Compound & Space group & lab value & Theory & Remark & Energy of formation [eV/atom] \\
\hline
Ti$_2$IrPtNi$_2$Zn$_2$ & P$\bar{4}$m2, #115 & - & PBEsol & - & -0.58 \\
Ti$_2$Mo$_2$C$_3$N & Cmmm, #65 & - & PET-MAD-S 1.6 (machine-learned potential) & - & -0.71 \\
La5CoIn & P4/mmm & - & r2SCAN & - & -0.19 \\
YZr$_5$N$_6$ & C2/m, #12 & - & r2SCAN & - & -1.94 \\
PdSn$_4$ & Ccce, #68 & formation enthalpy -135 kJ/mol & r2SCAN & - & -0.15 \\
CsLiMgS$_2$ & C2/m, #12 & - & r²SCAN+rVV10 & - & -1.60 \\
2H-tantalum diselenide & - & - & r²SCAN+rVV10 & - & -0.94 \\
SrCaMgIn$_7$ & P$\bar{4}$m2, #115 & - & PBEsol & - & -0.29 \\
Nb4C2SeSTe2 & Cm & - & LDA & doubtful: it includes the strain energy of another functional's geometry & -0.74 \\
TaW & Fd$\bar{3}$m, #227 & - & r2SCAN & - & -0.07 \\
LaNi$_4$Sn$_6$ & Fmm2, #42 & - & r2SCAN & - & -0.28 \\
SrGa3Sn & Imm2 & - & r2SCAN & - & -0.39 \\
Y$_2$Ni$_3$Si$_5$ & Ibam, #72 & - & r2SCAN & - & -0.81 \\
TiFe$_2$P$_2$ & P$\bar{3}$m1, #164 & - & r2SCAN & - & -0.64 \\
SrCd$_2$ZnF$_8$ & P$\bar{1}$, #2 & - & r2SCAN & - & -2.89 \\
VPdCuP2 & P21/m & - & r²SCAN+rVV10 & - & -0.48 \\